Simulation summary

When Bi2KLiZn2 (P-3m1) is calculated with HSE06 hybrid DFT, the computed Eg is 0.0 eV. We ran r2SCAN+rVV10 on the (10-1) surface of OsGe2 (C2/m) and found that its work function φ is 4.8 eV. When c-BN with 10^19.2 cm⁻³ of Be incorporated during growth (1700 °C, anion share 1, 10^−3.5 bar hydrogen) and a subsequent anneal at 575 °C is calculated with VASP (PBEsol) (remark: hydrogen from H2 or its compound with the anion, whichever gives it the lower chemical potential), the log₁₀(p/cm⁻³) is 18.57, the acceptor transition level relative to the VBM is 0.174 eV and the dopant supersaturation is -0.586 eV. We ran HSE06, on the structure from r2SCAN on C4O4Sr (P4/m) and found that its HSE06 electronic dielectric constant is 2.94. When LiO4SiY (P21/c) is calculated with r2SCAN meta-GGA, the E_f is -3.1 eV per atom. We ran SevenNet-l3i5 (machine-learned potential) on ordered Sc0.5Al0.5N (P3m1) (under biaxial strain of +1.6% in the (0001) plane) and found that its lowest optical phonon frequency at Γ (imaginary shown as negative) is 202.8 cm-1. We ran DFT (PBE) on CsCl-type LaMg and found that its cell volume per atom is 31 Å3/atom. In experiments on LaMg (Pm-3m), the volume is 31.17 Å³/atom (diffraction). When BaLaMgScTe5 (Cmc21) is calculated with r2SCAN meta-GGA, the computed Eg is 0.9 eV. When BaLiMnO3 (C2/m) is calculated with r2SCAN+U, the calculated density is 5.14 g cm⁻³. We ran r2SCAN+rVV10 on As2O9Si3 (I-43m) and found that its calculated density is 3.52 g cm⁻³ and its cohesive energy is 5.72 eV per atom. When IrLu2Pt (Fm-3m) is calculated with r2SCAN meta-GGA, the calculated density is 15.99 g cm⁻³, the signed distance to the hull of all other phases (positive above) is 36 meV/atom, the cohesive energy is 6.53 eV per atom and the electronic DOS g(EF) is 0.46 per eV per atom. When CsWO3F (Cm) is calculated with r2SCAN meta-GGA, the cell volume per atom is 17 Å3/atom. When Ag4BaGe2Mg2 (P4/mmm) is calculated with r2SCAN meta-GGA, the phonon-limited resistivity at room temperature along the most conductive direction (r2SCAN) is 14.93 micro-ohm cm, the ρ_max/ρ_min over crystal directions in r2SCAN is 1.56, the phonon-limited resistivity at 77 K from the Ziman formula (r2SCAN) is 3.29 micro-ohm cm, the temperature coefficient of resistivity (TCR) due to electron-phonon scattering at room temperature, calculated with r2SCAN is 0.35 % per K, the Drude mean free time of electrons at room temperature from the r2SCAN functional is 13.5 fs and the Drude plasma frequency calculated with r2SCAN is 4.62 eV. When GaAl (R-3m) (+1.5% biaxial strain in the (10-10) plane) is calculated with MACE-MPA-0 (machine-learned potential), the elastic strain energy is 1.854 meV/atom and the mean in-plane stress σ∥ (positive = tensile) is 1.116 GPa. We ran PBEsol with the coupling to phonons on BCaN (Cmcm) and found that its Sommerfeld coefficient is 2.08 mJ/(mol K²). We ran HSE06+D3 on LuOF (P4/nmm) and found that its net spin moment is 0.0 μB per atom.